Computed values

## pseudowollastonite-type barium germanate
r2SCAN meta-GGA results
Ba RMS displacement per axis at 0 K: 0.038 Å
Ge RMS displacement per axis at 0 K: 0.038 Å
O RMS displacement per axis at 0 K: 0.063 Å

## tetragonal K₂HgO₂ [I4/mmm], holes
r2SCAN+SOC results
peak thermoelectric power factor per relaxation time at 300 K: 6.5 ×10¹⁰ W/(m K² s)
peak thermoelectric power factor per relaxation time at 600 K: 15 ×10¹⁰ W/(m K² s)
peak thermoelectric power factor per relaxation time at 900 K: 18 ×10¹⁰ W/(m K² s)

## trigonal KPuVCl₆ [P-31c]
r2SCAN+U+rVV10 results
conduction-band density-of-states effective mass: 23 mₑ
Nc at 300 K: 2.8e+21 cm⁻³
energy offset of the next same-spin conduction band: 0.00 eV
separation between Ec↑ and Ec↓: 1.63 eV
density of states effective mass of holes: 17 mₑ
valence-band effective DOS at 300 K: 1.8e+21 cm⁻³

## monoclinic pentavanadium octasulfide [C2/m]
HSE06 hybrid DFT results
computed minimum direct band gap: 1.10 eV

## rhombohedral titanium ditelluride [R3m]
r2SCAN+D4 results
volume per atom: 28.2 Å³/atom
expt.: TiTe2 (P-3m1): volume 26.76 Å³/atom (diffraction)

## Sn₀.₃₆₄Pb₀.₆₃₆S [Fm-3m], random alloy
r2SCAN+rVV10 results
enthalpy of mixing: 2.4 meV atom⁻¹
alloy interaction parameter: 0.020 eV per shared site
crystal density: 6.67 g cm⁻³
excess volume relative to Vegard's law: 1.4 %

## trigonal LaAgZnAs₂ [P3m1], (10-12) facet, top layer As, then Zn, from the bulk band edges
HSE06 hybrid DFT results
E_vac − E_CBM: 3.54 eV

## orthorhombic RbDy₂Ag₃Te₅ [Cmcm]
r2SCAN+rVV10 results
Vzz(Rb): 1.10 ×10²¹ V/m²
EFG asymmetry parameter η at the Rb site: 0.55
Rb quadrupolar coupling magnitude: 3.56 MHz
highest pure quadrupole resonance frequency of rubidium: 1.87 MHz

## monoclinic C₅H₉N₂O₄P [P2₁]
r2SCAN+rVV10 shifted to the HSE06 gap results
threshold energy for direct absorption of 1 per micrometer: 4.10 eV
computed absorption onset energy minus bandgap: 0.02 eV
threshold energy for direct absorption of 10 per micrometer: 4.10 eV
direct contribution to the absorption coefficient at 589 nm: 0.00 per μm
theoretical maximum power conversion efficiency of a 0.5 μm thick solar cell from direct absorption: 0.0 %

## monoclinic BaSrZr₂As₄O₁₆ [C2/m], sheared by +1.2% between the [010] and [001] axes
HSE06 hybrid DFT results
computed minimum direct band gap: 5.519 eV

## cubic Ra₂CaReO₆ [Fm-3m]
r2SCAN meta-GGA results
rhenium site moment: 0.46 μB

## monoclinic YPd₃P₂ [C2/m]
r2SCAN meta-GGA results
occupation n_4d per Y atom: 2.1
Y 4d-band center vs. EF (occupied states): -3.17 eV
occupation n_4d per Pd atom: 9.2
Pd 4d-band center vs. EF (occupied states): -3.82 eV
occupation n_3p per P atom: 3.7
P 3p-band center vs. EF (occupied states): -4.52 eV

## Mg3Nb6O11 [P-3m1], Ca substituting for Mg (4-fold site), 1 in 6
HSE06 hybrid DFT results
remark: doubtful: it includes the strain energy of another functional's geometry
substitution energy: -0.26 eV

## tetragonal Sc₃CoPt₂ [P4/mmm], (001) plane strained biaxially by -1.5%
DFT (PBEsol) results
remark: doubtful
magnetic moment per atom: 0.08 μ_B/atom

## monoclinic CaLa₂ZrAs₄ [P2/m]
r2SCAN+rVV10 results
remark: metallic, and in good metals electrons carry most of the heat
ratio of bulk modulus to shear modulus: 1.62
longitudinal elastic wave velocity (vl): 4.95 km/s
vt: 2.88 km/s
average speed of sound: 3.19 km/s
Debye temperature (ΘD): 322 K
minimum phonon thermal conductivity: 0.68 W m-1 K-1

## hexagonal ScBC [P6₃/mmc]
r2SCAN meta-GGA results
ρ(300 K): 6.5 μΩ cm